## Na$_{2}$Mg(CO$_{3}$)$_{2}$ (No. 148)
rVV10 results
volume: 10.6 Å³ per atom
experimental value: volume = 10.54 Å³/atom (diffraction)

## Cs$_{2}$K$_{2}$SI$_{2}$ (No. 139)
r2SCAN+rVV10 results
volume: 48.0 Å³ per atom

## BaZrS3 (Pm-3m)
DFT (r2SCAN) results
volume: 25.5 Å³ per atom

## Sr$_{2}$Fe$_{3}$Al$_{9}$ (No. 63)
DFT (r2SCAN) results
volume: 17.9 Å³ per atom